Calculated properties

Calculations on monoclinic Ag1 Cl4 Hg1 K1 (space group P2_1/m, no. 11) with r2SCAN+rVV10 yield an energy above the ground-state hull of 73 meV/atom, a cohesive energy per atom of 2.60 eV per atom, a theoretical density of 4.42 g/cm3 and a ΔE_f with SOC of -1.158 eV per atom.
Calculations on cubic Pb13 Pr3 Rh4 (space group Pm-3n, no. 223) with r2SCAN yield a Fermi-level DOS including spin-orbit effects of 0.37 per eV per atom.
Calculations on a N atom occupying a Se lattice site (NSe) in cubic ordered ZnSe0.75S0.25 (space group P-43m, no. 215) with r2SCAN with HSE06 band edges yield a (-/0) defect level above the top of the valence band of 0.12 eV and a (-/0) defect level below the bottom of the conduction band of 2.46 eV.
Calculations on hexagonal Dy2 Ni12 P7 (space group P-6, no. 174) with r2SCAN yield a shortest Ni–P bond length of 2.13 Å and a shortest Dy–P bond length of 2.85 Å.
With HISS, we obtain for Cu2InGaS4 (space group I-4) (+5.4% shear strain between [001] and [110]) a calculated E_g (direct) of 2.288 eV, a strain energy of 8.666 meV/atom and a σ_shear of 2.574 GPa.
With r2SCAN shifted to the HSE06 gap, we obtain for monoclinic Ba1 F6 Sn2 (space group C2/c, no. 15) a refractive index along the b axis at 589 nm of 1.72, a principal refractive index at 589 nm (axis inclined 7° to c) of 1.75 and a refractive index n for 589 nm light polarised nearly normal to the b–c plane of 1.78.
With r2SCAN, we obtain for monoclinic Li5 O6 Os1 (space group C2/m, no. 12) a hole effective mass along [010] of 3.0 m₀, a hole effective mass at 7 degrees from the crystallographic a direction of 4.1 m₀ and a m* of holes at 7° from the normal to (001) of 20 m₀.
Calculations on Y2TeSeS (space group C2/m) with r2SCAN+rVV10 yield a b-axis electron effective mass of 0.73 m₀, an electron effective mass at 4° from c* of 0.88 m₀ and an electron m* at 4° relative to the a axis of 1.2 m₀.
With SevenNet-0 (machine-learned potential), we obtain for Rb2BeO2 (space group Ibam) a cell volume per atom of 18 Å3/atom.
Calculations on tetragonal Ag1 Ca2 Pt3 Zn4 (space group P-4m2, no. 115) with r2SCAN yield a Drude plasma energy ħΩ_p of 4.61 eV, an RMS Fermi velocity of 6.66 ×10⁵ m/s, a ρ_0 × λ of 16.3 ×10⁻¹⁶ Ω m², a lowest plasma frequency ω_p of 4.56 eV, a maximum plasma frequency of 4.71 eV and a best-axis ρλ of 16.2 ×10⁻¹⁶ Ω m².
With HSE06, we obtain for LiGe2Te3 (space group C2/m) a calculated electronic band gap of 0.8 eV.
With r2SCAN, we obtain for cobalt dissolved at low concentration in cubic yttrium dodecaboride (space group Fm-3m, no. 225) (remark: it replaces Y; with a chemical potential of -3.45 eV for the replaced atom) a solution energy referenced to the solute's elemental chemical potential of 2.50 eV.
Calculations on electrons in Cu2HfSeS2 (space group C2/m) with HSE06 + SOC yield a thermoelectric power at 900 K and a carrier density of 1e+18 cm⁻³ of -638 μV/K, a thermoelectric power at 900 K and a carrier density of 1e+19 cm⁻³ of -440 μV/K, a thermoelectric power at 900 K and a carrier density of 1e+20 cm⁻³ of -247 μV/K and a thermoelectric power at 900 K and a carrier density of 1e+21 cm⁻³ of -72 μV/K.
With r2SCAN with HSE06 band edges, we obtain for a F atom occupying a S lattice site (FS) in monoclinic Ga4 S7 Sn1 (space group Pc, no. 7) (2a (0.36, 0.42, 0.69), allowed μ_i giving the lowest defect ΔH_f) (remark: further charges may be stable) a ΔE_f(q = +1) with the Fermi energy at the VBM of -0.79 eV, a ΔE_f(q = 0) with the Fermi energy at the VBM of 1.63 eV, a ΔE_f(q = -1) with the Fermi energy at the VBM of 3.43 eV, a ΔE_f(q = -2) with the Fermi energy at the VBM of 6.37 eV and a ΔE_f(q = -3) with the Fermi energy at the VBM of 9.18 eV.
With r2SCAN, we obtain for SmZn2 (space group Imma) a V_zz(Zn) of 3.41 ×10²¹ V/m², a η_Q(Zn) of 0.17, a Zn quadrupolar coupling magnitude of 10.1 MHz and a highest ν_NQR(Zn) of 3.00 MHz.
Calculations on Sc3InAl2N6 (space group P-3m1) with TASK yield an average electron effective mass of 0.50 m₀.
Calculations on copper dissolved at low concentration in hexagonal B2 Co3 U1 (space group P6/mmm, no. 191) with r2SCAN yield an E_sol(Cu) of 0.83 eV, a heat of solution of copper at its solubility limit of 0.83 eV, a misfit volume of Cu of 8.3 Å3 and an enthalpy of solution at saturation relative to that from the pure element of 0.00 eV.
Calculations on monoclinic Cs3 Dy2 La1 Se6 (space group C2/m, no. 12) with r2SCAN+rVV10 yield a cell volume per atom of 33 Å3/atom.
With r2SCAN+rVV10, we obtain for monoclinic manganese phosphorus trisulfide (space group C2/m, no. 12) (300 K) a κ_ph ∥ a of 6.9 W/(m·K), a lattice contribution to the b-axis thermal conductivity of 6.1 W/(m·K) and a lattice thermal conductivity along [001] of 2.5 W/(m·K). Measurements on it find a thermal conductivity of 6.3 W/(m K) (single crystal, in the basal plane, 300 K, time-resolved magneto-optical Kerr effect) and a thermal conductivity of 1.1 W/(m K) (single crystal, along c, 300 K, time-resolved magneto-optical Kerr effect).
With G0W0+BSE, we obtain for LiSc2TaO6 (space group R3) (+1.5% biaxial strain in the (0001) plane) a ground-state direct-exciton binding energy of 1.130 eV, a first bright exciton energy E_X of 5.167 eV and a BSE refractive index at 589 nm of 2.118.
Calculations on tetragonal Ca2 In1 N1 Sn1 (space group P4/mmm, no. 123) with r2SCAN yield a Fermi-level DOS including spin-orbit effects of 0.28 per eV per atom.
Calculations on Ca5Cu2Ga (space group I4/mcm) with r2SCAN yield an elastic tensor component C11 of 53.1 GPa, an elastic tensor component C12 of 27.7 GPa, an elastic tensor component C13 of 24.3 GPa, an elastic tensor component C33 of 47.9 GPa, an elastic tensor component C44 of 17.4 GPa and an elastic tensor component C66 of 23.8 GPa.
With r2SCAN, we obtain for orthorhombic Mg4 Sn3 (space group Immm, no. 71) a Sn 5s projected DOS at the Fermi level (states/eV per Sn atom) of 0.057 and a Sn 5p projected DOS at the Fermi level (states/eV per Sn atom) of 0.42.
Calculations on rhombohedral Sb4 Se3 (space group R-3m, no. 166) with HSE06 + SOC yield a Seebeck coefficient along a at zero doping and T = 300 K of 35 μV/K and a Seebeck coefficient along a at zero doping and T = 600 K of 38 μV/K.
Calculations on monoclinic ordered SnSe0.5S1.5 (space group Cm, no. 8) with r2SCAN+rVV10 and r2SCAN (remark: signs depend on the cell's orientation) yield a piezoelectric matrix element d31 (strain-charge form) of 0.6 pC/N, a piezoelectric matrix element d32 (strain-charge form) of 0.7 pC/N, a piezoelectric matrix element d33 (strain-charge form) of -1.9 pC/N and a piezoelectric matrix element d35 (strain-charge form) of -1.6 pC/N.
Calculations on the (100) surface plane of triclinic Ag13 In2 (space group P-1, no. 2) (film 9.9 angstroms in thickness) with r2SCAN yield an average distance from each atom to its closest neighbor of 2.837 Å, a slab thickness d between the centres of the outermost atoms of 9.437 Å and a separation of the closest pair of atoms of 2.792 Å.
Calculations on triclinic C26H20N2O4S4 (space group P-1, no. 2) with r2SCAN+rVV10 yield a V_zz(N) of -7.46 ×10²¹ V/m², a η_Q(N) of 0.04, a N quadrupolar coupling magnitude of 3.69 MHz and a highest ν_NQR(N) of 2.80 MHz.
Calculations on rhombohedral Fe8 Sc3 Ti1 (space group R3m, no. 160) with r2SCAN yield a net magnetic moment μ of 1.1 μ_B/atom.
Calculations on Y3ScIn4 (space group P4/mmm) with r2SCAN yield a shortest Sc–In bond length of 3.09 Å and a shortest Y–In bond length of 3.25 Å.
With r2SCAN+rVV10, we obtain for monoclinic Hf2 S6 Zr1 (space group C2/m, no. 12) a hydrostatic pressure coefficient of the energy gap of -188 meV/GPa, a calculated bandgap volume deformation potential α_V of 5.15 eV, a calculated dE_g^dir/d ln V of 4.73 eV and a B of 27.4 GPa.
With r2SCAN+rVV10 shifted to the HSE06 gap, we obtain for monoclinic Br2 Cl3 I1 Rb6 (space group C2/m, no. 12) a refractive index in the long-wavelength limit of 1.60, a high-frequency dielectric constant of 2.56, a real part of the complex refractive index at 589 nm of 1.62, a long-wavelength refractive-index anisotropy of 0.003, a Δn at 589 nm of 0.003 and an Abbe number of 38.
Calculations on monoclinic Ag2 Cd1 S3 Se1 Sn1 (space group Cm, no. 8) with r2SCAN+rVV10 yield a shortest Sn–S bond length of 2.42 Å, a shortest Ag–S bond length of 2.51 Å, a shortest Sn–Se bond length of 2.54 Å and a shortest Cd–S bond length of 2.55 Å.